Calculated properties

Compound, Symmetry, System, Functional, Volume [Å³/atom], experimental value
monoclinic Ti3ZrSe12, No. 8, under uniaxial strain of -0.5% in the [100] direction, r2SCAN+D3(BJ), 22.1, -
hexagonal BiAuCa, No. 186, -, LAK, 28.3, BiAuCa (F-43m): volume 26.80 Å³/atom (diffraction)
triclinic NiC2N2S2, No. 2, -, rVV10, 16.0, "NiC2N2S2 (C2/m): volume 15.96 Å³/atom (2 K, diffraction)"
In3Al5As8, P-4, -, HSE06 hybrid DFT, 24.8, -
Co2RuSn, Fm-3m, -, DFT (PBEsol), 13.5, -
AgAl3, P21/m, -, DFT (PBEsol), 16.2, -
orthorhombic Nb2Bi2SrO9, No. 36, -, r2SCAN meta-GGA, 13.9, volume 13.53 Å³/atom (diffraction)
olivine-type Al2BeO4, -, -, optB86b-vdW, 8.3, volume 8.16 Å³/atom (diffraction)
tetragonal AlIn8, No. 139, -, DFT-LDA, 23.9, -
cubic GaCuLaCa, No. 216, -, rVV10, 25.1, -
orthorhombic GaAlZnV, No. 25, 4/4 SL, r2SCAN meta-GGA, 14.2, -
monoclinic Ti2ZrN, No. 12, -, PET-MAD-S 1.6 (machine-learned potential), 15.1, -